Within r2SCAN+U, BaFeO2 (I4/mmm) is found to have a largest atomic magnetic moment of 3.92 Bohr magnetons, a μ_0M_s of 0.00 T and a ferromagnetic stabilization energy relative to the lowest competing magnetic order of -112 meV per magnetic atom.
F6 Fe1 Ga1 (R-3, #148) was studied in r2SCAN, where its shear elastic modulus equals 44 GPa and its Young modulus equals 91 GPa.
SrZn2Sn2 (I4/mmm) (wavelength: 800, thickness: 10) was studied in PBEsol, where its smallest principal value of ħω_p equals 2.37 eV, its reflectance at 800 nm equals 68 %, its −Re(ε)/Im(ε) at a wavelength of 800 nm equals 0.26, its lightness L* equals 81, its a* value equals 1 and its CIELAB b* equals -5.
Within HSE06, of the electrons alone, at long wavelengths, O2 P1 (Pnma, #62) is found to have a Δn of 0.092 and a refractive index n of 1.661.
Al3 Cu1 Ir1 Mo3 (P3m1, #156) (biaxially strained by +2% in the (0001) plane) was studied in PBEsol, where its average DOS within approximately ±0.2 eV of the Fermi level equals 0.542 states/eV per atom, its E_strain equals 12.41 meV per atom and its average in-plane normal stress (+ tensile, − compressive) equals 6.295 GPa.
Within r2SCAN+rVV10, FeH(OH)F2·H2O (C2/m) (species: H2, start: crystal) (remark: the crystal is unstable) is found to have a ΔE for H2 release of -1.04 eV per molecule.
Al1 In2 O6 Sc1 (R3, #146) (under uniaxial strain of +2% in the [0001] direction, other dimensions fixed) was studied in RPBE, where its calculated bandgap energy equals 2.71 eV.
Within PBE, Ge1 O6 Sn2 (P42/mnm, #136) is found to have a net spin moment of 0.00 μB/atom.
Within r2SCAN, Mg1 Ni2 Si2 Ti1 (P21/m, #11) is found to have a density of 5.06 g/cm³, an E_compound − E_competing phases of 18 meV per atom, a cohesive energy of the solid of 4.80 eV per atom and a total DOS at the Fermi energy of 0.48 per eV per atom.
Within r2SCAN, La2 Ni1 O6 Zn1 (R-3, #148) is found to have a density of 7.19 g/cm³ and a cohesive energy of the solid of 5.65 eV per atom.
Within PBEsol, antifluorite lithium oxide (remark: without LO-TO splitting) is found to have a highest Γ-point phonon frequency of 538 cm^-1. Experimentally, Li2O (Fm-3m) has a highest zone-centre phonon of 520 cm⁻¹ (antifluorite, powder, Raman spectroscopy).
Within HSE06, monoclinic hafnium oxide (P21/c, #14) is found to have a calculated direct gap Eg^dir of 5.79 eV. Experimentally, it has a smallest direct gap of 5.61 eV (monoclinic, powder, 300 K, diffuse reflectance).
Within SevenNet-l3i5+D3(BJ) (machine-learned potential), a 2D sheet of S1 Se1 W1 (R3m, #160) (1 monolayer) is found to have a cleaving energy of 0.58 J m-2.
Within r2SCAN+rVV10, from the Fermi surface, Cs2 Pb6 Pd1 (P-62m, #189) is found to have a mean intraband plasma frequency of 2.80 eV.
Within linear response in PBEsol, Ge1 Zr2 (I4/mcm, #140) is found to have an electron-phonon coupling strength of 0.23.
Within PET-MAD-S 1.6 (machine-learned potential), Ag (Im-3m) is found to have a volume of 17.6 Å³ per atom. Measurements on Ag (Fm-3m) find a volume of 16.87 Å³/atom (diffraction).